DFT results

- Cu$_2$Au$_2$Ga intermetallic (space group Cmc2$_1$, orthorhombic): r2SCAN mean Bader basin volume (Cu) 11.6 Å³, mean Bader basin volume (Au) 19.2 Å³, mean Bader basin volume (Ga) 12.8 Å³
- Sr$_3$Si$_5$ (strontium silicide) (space group Fdd2, orthorhombic): r2SCAN states at the Fermi level 0.18 per eV per atom
- Cd$_4$MgS$_4$Se (space group R3m, rhombohedral): HSE06 lowest optical phonon at the zone centre (negative if imaginary) 30.34 cm⁻¹
- Y$_3$Rh$_2$Ir$_7$ intermetallic (space group R-3m, rhombohedral): HSE06 calculated band gap 0.00 eV
- Na2HfSi2O7 (space group P-1): r2SCAN electron mass (at 13° from [111]) 0.48 m_e, electron mass (at 18° from [1−11]) 0.51 m_e, electron mass (at 21° from [10−1]) 0.55 m_e
- Pt$_2$PdAl intermetallic (space group P4/mbm, tetragonal): r2SCAN mean interband ε2 from 800 to 2500 nm 36
- Sc$_2$Zr$_2$Zn intermetallic (space group I4/mmm, tetragonal): r2SCAN absorption of a small sphere in water (400 to 700 nm) 18 μm²/μm³, absorption of a small sphere in water (700 to 1350 nm) 5.2 μm²/μm³
- SrPb2N2 (space group P-3m1): LAK volume 22.3 Å³ per atom
- C$_{12}$H$_{16}$CaK$_2$N$_{12}$O$_{16}$ (space group C2/m, monoclinic), O-on-N antisite, Wyckoff position 4g (0, 0.15, 0): r²SCAN+rVV10 with HSE06 band edges transition level above valence band (+1/-1) 4.09 eV, transition level below conduction band (+1/-1) 2.11 eV, transition level above valence band (-1/-2) 5.97 eV
- CoPd$_3$Se$_8$ (cobalt palladium selenide) (space group C2/m, monoclinic): r²SCAN+rVV10 formation energy -0.33 eV per atom
- Cu$_2$GaS$_4$Sb (space group Pmn2$_1$, orthorhombic): r2SCAN gap slope with pressure 8.3 meV/GPa, calculated gap slope with log volume -0.59 eV, calculated least direct gap slope with log volume -0.44 eV, hydrostatic bulk modulus 71.3 GPa
- monoclinic TiO(001) contact to orthorhombic ZnGeN$_2$(010): r²SCAN+rVV10 with HSE06 band edges (remark: this method failed a lab check: a barrier's change between two metals on one substrate) electron barrier 0.73 eV, hole barrier 2.54 eV
- NiAl(110) on PtCoO2(01−12) (delafossite structure): r²SCAN+rVV10 (remark: this method failed its lab check) work of separation 2.45 J/m², work of adhesion (at most twice the metal's surface energy) 2.45 J/m², contact angle 77 degrees
- LaCuPCl (space group R-3m): r²SCAN+rVV10 calculated band gap 0.95 eV
- RbTlSe (rubidium thallium selenide) (space group R3m, rhombohedral): PBEsol formation energy -0.69 eV per atom
- HoGa$_3$ intermetallic (space group P6$_3$/mmc, hexagonal): r2SCAN plasma frequency 3.75 eV, rms Fermi velocity 5.59 ×10⁵ m/s, resistivity times mean free path 21.6 ×10⁻¹⁶ Ω m², lowest plasma frequency 3.48 eV, highest plasma frequency 4.24 eV, resistivity times mean free path along best axis 17.7 ×10⁻¹⁶ Ω m²
- CuZn$_2$AlS$_4$ (copper zinc aluminum sulfide) (space group I-42m, tetragonal), Li incorporated on the Zn sublattice: r²SCAN with HSE06 band edges (remark: further charges may be stable) emission width at 300 K (electron capture at charge 0) 0.25 eV
- N$_3$PPu$_3$ (space group R-3, rhombohedral): r2SCAN mean Bader charge (Pu) 1.92 e, mean Bader charge (P) -1.35 e, mean Bader charge (N) -1.47 e
- beta1-Ni$_3$Si, +2.25% shear, axes [110] and [001]: BEEF-vdW (remark: without LO-TO splitting) highest zone-center phonon 322 cm⁻¹
- BaH$_2$O$_4$Sn$_2$ (space group P2$_1$/m, monoclinic), C incorporated on the O sublattice, Wyck. 2e, frac. coords [0.79, 0.25, 0.71]: r²SCAN+rVV10 with HSE06 band edges transition level above valence band (+2/0) 0.56 eV, transition level below conduction band (+2/0) 2.09 eV, transition level above valence band (0/-2) 2.38 eV
- NaSnP (space group P63mc): r²SCAN+rVV10 calculated band gap 0.84 eV; vs experiment: band gap = 0.95 eV (powder, diffuse reflectance)
- LiAs3O8 (space group C2/m), +1.5% biaxial strain in the (001) plane: r2SCAN longest distance from O to its first shell of neighbours 1.859 Å, strain normal to the (001) plane -0.870 %
- Y$_6$IrCu$_5$ intermetallic (space group Cmmm, orthorhombic): r2SCAN resistivity times mean free path along worst axis 14.6 ×10⁻¹⁶ Ω m²
- SrTiN$_2$ (strontium titanium nitride) (space group P4/nmm, tetragonal): r2SCAN mean on site force constant (Sr) 100 N/m, mean on site force constant (Ti) 406 N/m, mean on site force constant (N) 209 N/m
- ZnAu2F8 (space group P4/mcc): r2SCAN calculated band gap 2.15 eV
- CsLiMnCl6 (space group P312): r²SCAN+U+rVV10 nearest neighbours (Mn–Cl) 2.29 Å, nearest neighbours (Li–Cl) 2.50 Å, nearest neighbours (Cs–Cl) 3.41 Å
- AlTi$_7$N$_8$ (aluminum titanium nitride) (space group Fm-3m, cubic): r2SCAN colour CIELAB (L*) 83, colour CIELAB (a*) 0.00, colour CIELAB (b*) 58, colour CIELAB (C*) 58
- antiperovskite Mn3ZnN (space group Pm-3m): r2SCAN bulk modulus 132 GPa
- TiPtPdAu intermetallic (space group I-4m2, tetragonal): PET-OMat-S (machine-learned potential) elastic constant C44 99.58 GPa, Poisson's ratio (Hill average) 0.331, longitudinal speed of sound in a polycrystal 4.501 km/s, transverse speed of sound in a polycrystal 2.263 km/s, elastic Debye temperature 301.2 K
- YAuIn (space group P-62m): r2SCAN formation energy -0.87 eV per atom
- I$_2$Na$_4$Te (space group I4/mmm, tetragonal): r²SCAN+rVV10 bulk modulus 15 GPa
- Cu$_7$AuIn intermetallic (space group Imm2, orthorhombic): PBEsol density of states within about 0.2 eV of the Fermi level 0.301 states/eV per atom